## La2Al2I in P63/mmc
PBEsol, Reuss's bound at 300 K results
PBEsol Reuss bulk modulus K_R at 300 K: 51 GPa

## Ba3W6P7 in Amm2
r²SCAN results
crystallographic density D_x: 7.37 g/cm^3
cohesion energy: 5.41 eV/atom
electronic density of states at the Fermi level N(E_F): 0.229 per eV per atom

## Na3NiF6 in P21/m, No. 11
r2SCAN+U results
energy relative to the most stable decomposition products: 25 meV per atom

## LaGeAsO6 in P312, No. 149, temperature: 300, grain: 20
Boltzmann equation in r2SCAN results
mean κ_lat at T = 300 K obtained by solving the phonon Boltzmann equation with r2SCAN force constants: 10.09 W/(m·K)
r2SCAN BTE phonon thermal conductivity κ_ph in the direction of poorest heat conduction at 300 K: 7.69 W/(m·K)
ratio of maximum to minimum directional lattice thermal conductivity at 300 K from the Boltzmann transport equation with the r2SCAN functional: 1.47
mean relative phonon linewidth at 300 K (BTE, r2SCAN): 1.2 %
r2SCAN BTE coherent share of κ_lat at 300 K: 3 %
r2SCAN lattice thermal conductivity at 300 K for a grain size of 20 nm: 4.7 W/(m·K)

## RuO2 in P42/mnm, No. 136, +1% uniaxial strain along [110], other dimensions held
r²SCAN results
DOS within ~0.2 eV of E_F: 0.495 states/eV per atom
intraband plasma frequency ω_p (isotropic average): 3.423 eV
orientationally averaged ρλ figure of merit: 13.86 10⁻¹⁶ Ω m²
E_strain: 1.690 meV per atom
stress along the uniaxial loading direction (positive for tension): 5.179 GPa
experiment: unstrained RuO2 (P42/mnm): plasma energy = 5.22 eV (Drude term of Drude-Lorentz fit, bulk)

## Tl2SeO3 in P-3, No. 147
r2SCAN+rVV10 results
m_e*: 0.79 mₑ

## MoGaAl4 in C2221, No. 20, H in an interstitial position
r²SCAN results
E_b of one added H atom: -0.72 eV
lattice volume expansion due to a single hydrogen interstitial: 3.0 Å³
difference in total cell magnetic moment (with minus without one interstitial H atom): 0.00 μB

## Ca2MnNi3 in R-3m, No. 166, transition: Curie
PBE force theorem, mean field results
Curie temperature T_C in the mean-field approximation (force theorem): 337 K

## CsHgBr3 in Pmm2, No. 25
HSE06 results
calculated direct gap E_g^dir: 2.93 eV
experiment: CsHgBr3 (trigonal noncentrosymmetric, P32): band gap = 3.0 eV (powder, UV-vis diffuse reflectance)

## NaEuBO3 in C2/m, No. 12
r²SCAN results
enthalpy of formation: -2.7 eV/atom

## Ta2NbC3 in C2/m, No. 12
r²SCAN results
average distance between Nb and its 6 nearest neighbours: 2.252 Å

## LiBiPd2O4 in P4/nmm, No. 129
Boltzmann equation in r2SCAN results
lattice thermal conductivity (κ_xx + κ_yy + κ_zz)/3 at 300 K in r2SCAN: 13.2 W/(m·K)